In experiments on Nb3Sb (Pm-3n), the electron–phonon coupling constant is 0.3 (polycrystal, by McMillan's formula, McMillan equation). PBEsol+SOC gives Nb3Sb [Pm-3n, cubic] a plasma energy of 2.3 eV, a root mean square Fermi speed of 0.34 ×10⁶ m/s, a states of both spins at Fermi level of 0.30 per eV per atom, an electron phonon coupling lambda of 0.30, a transport electron phonon coupling of 0.30 and a phonon energy below which half of the transport coupling lies of 21 meV. r²SCAN predicts that HgIn2S4 [Fd-3m] has a formation energy of -0.64 eV/atom.